Calculated properties

r2SCAN predicts that La₆RuPdPt₂ in R3 has a density of states at the Fermi energy including spin-orbit interaction of 0.79 per eV per atom. r²SCAN with HSE06 band edges predicts that a gadolinium atom occupying a sodium lattice site in NaLuS₂ (sodium lutetium sulfide) in R3̄m (under the most favorable growth conditions for the defect) (remark: further charges may be stable) has a formation energy with the Fermi level at midgap of -1.90 eV. PBEsol gives Sb₂RuFeO₆ in P4/mmm a net magnetic moment μ of 0.5 μB per atom. r²SCAN+U predicts that SrV2O5 in Pmmn (at 300 K) has a wavenumber below which vibrational modes carry 50% of the heat current of 65 1/cm and a wavenumber below which vibrational modes carry 90% of the heat current of 350 1/cm. r2SCAN predicts that CsPaN₂ in R3̄m has a splitting of the top two valence bands of 0.08 eV. HSE06 gives Ba₂ScMoO₆ in I4/mmm a theoretical Eg (direct) of 1.15 eV. r2SCAN predicts that Zn₂Ga₂Sn in I4/mmm has a density of states at the Fermi energy including spin-orbit interaction of 0.36 per eV per atom. r²SCAN+rVV10 predicts that Hg₃AsS₄Cl in P6₃mc has a theoretical Eg (direct) of 2.11 eV and a bandgap calculated with spin–orbit coupling (SOC) of 1.67 eV. Experiment gives Hg3AsS4Cl (P63mc) a band gap of 2.41 eV (optical absorption).